Compound	Symmetry	System	Theory	Atomic volume [Å³ per atom]	lab value
CuHgTeBr	Pmma	-	HSE06+D3	27.2	-
Hf3PtAl3Si2	P-62m	-	DFT-r2SCAN	16.6	-
SrPdZn	Pnma	spin-restricted	DFT-r2SCAN	22.2	-
Mn₃HgTe₄	P1	-	DFT-PBEsol	30.2	-
PtAgAu2Sn6	P21/c	-	DFT-r2SCAN	23.6	-
Hg₄Be₃Se₂Te₅	R3m	-	DFT-r2SCAN	28.2	-
bismuth oxyselenide (Bi₂O₂Se)	I4/mmm	-	DFT-r2SCAN	18.6	volume 18.49 Å³/atom (diffraction)
In3AlGa2P3Sb3	P31m	P31m order with 67% unlike pairs	N12	26.6	-
BaSrMg2In6	C222	-3% biaxial strain in the (001) plane	DFT-HSE06	27.7	-
Tl₂PbZrTe₄	C2/c	-	r²SCAN+rVV10	33.3	-
Mg₂Cd₄S₃Se₃	P3m1	pressure: 3 GPa	PBEsol+D3	23.9	-
RbK₃Na₂As₂	P3m1	uniaxial [112̄0] strain of -3%	DFT-HSE06	33.2	-
NiCr5S8	P-1	-	DFT-r2SCAN	16.7	-
V₃Cr₃Sn₂	R32	m/n superlattice, m = 1, n = 1	SevenNet-0 (machine-learned potential)	14.3	-
PbCd3S3Se	R3m	at 6 GPa	DFT-PBEsol	25.3	-
Au₂TlP	I4̄2d	-	r²SCAN+rVV10	25.3	-